HSE06+D3 gives cesium sodium antimonide (CsNa2Sb) in Fm-3m a cell volume per atom of 30 A^3/atom.
r2SCAN gives the Y-Ni-Zn compound YNiZn4 in P63/mmc a cell volume per atom of 16 A^3/atom.
r2SCAN predicts that the Y-Sc-Ag compound YScAg6 in C2/m has a cell volume per atom of 19 A^3/atom.
r2SCAN gives a random alloy of Al0.5Ga1.5O3 in R-3c a cell volume per atom of 9 A^3/atom.
r2SCAN predicts that Ti3WC4 in R-3m has a cell volume per atom of 10 A^3/atom.
r2SCAN+rVV10 gives rubidium lead praseodymium bromide (RbPbPrBr6) in P-31c a cell volume per atom of 40 A^3/atom.
Measurements on C4H12ORe (C2/c) find a volume of 9.17 Å³/atom (150 K, diffraction). r2SCAN+rVV10 predicts that C4H12ORe in C2/c has a cell volume per atom of 9 A^3/atom.
r2SCAN+rVV10 predicts that Rb2N2Se in C2/c has a cell volume per atom of 26 A^3/atom.
r2SCAN gives lithium holmium yttrium sulfide (Li4Ho3YS8) in R-3m a cell volume per atom of 20 A^3/atom.
r2SCAN+rVV10 gives the Ba-Pd-Cu compound Ba6Pd2Cu in C2/m a cell volume per atom of 45 A^3/atom.
rVV10 gives indium gallium selenide (In3GaSe4) in R3m (under biaxial strain of +1.5% in the (0001) plane) a cell volume per atom of 30 A^3/atom.
r2SCAN gives SrNdCuSe2S in Cmcm a cell volume per atom of 24 A^3/atom.
Experimentally, CsDyZnSe3 (Cmcm) has a volume of 29.59 Å³/atom (153 K, diffraction). r2SCAN+rVV10 gives cesium dysprosium zinc selenide (CsDyZnSe3) in Cmcm a cell volume per atom of 29 A^3/atom.
As measured, CuInTe2 (I-42d) has a volume of 29.33 Å³/atom (diffraction). r2SCAN+rVV10 predicts that CuInTe2 in I-42d (no spin) has a cell volume per atom of 30 A^3/atom.
vdW-DF2 gives iron bismuth arsenide (Fe4BiAs) in Imma a cell volume per atom of 18 A^3/atom.
r2SCAN+rVV10 predicts that Cu2MgSiTe4 in I-42m has a cell volume per atom of 27 A^3/atom.
r2SCAN gives the Sc-Pt-Au compound Sc4Pt3Au in R-3m a cell volume per atom of 18 A^3/atom.
r2SCAN gives Y7NiS5 in Cmcm a cell volume per atom of 22 A^3/atom.
PBEsol gives RbCaSbI6 in P312 a cell volume per atom of 47 A^3/atom.
r2SCAN gives the Y-Ti compound YTi3 in Cmcm a cell volume per atom of 20 A^3/atom.
r2SCAN predicts that potassium radium iridium oxide (K2RaIrO4) in I-4m2 has a cell volume per atom of 18 A^3/atom.
r2SCAN predicts that the Sr-Pd-Ag compound Sr3PdAg in P21/c has a cell volume per atom of 35 A^3/atom.
PBEsol gives wurtzite AlP in P63mc (under biaxial strain of +0.8% in the (0001) plane) a cell volume per atom of 21 A^3/atom.
r2SCAN+rVV10 predicts that SnSiTe3 in P-31m has a cell volume per atom of 31 A^3/atom.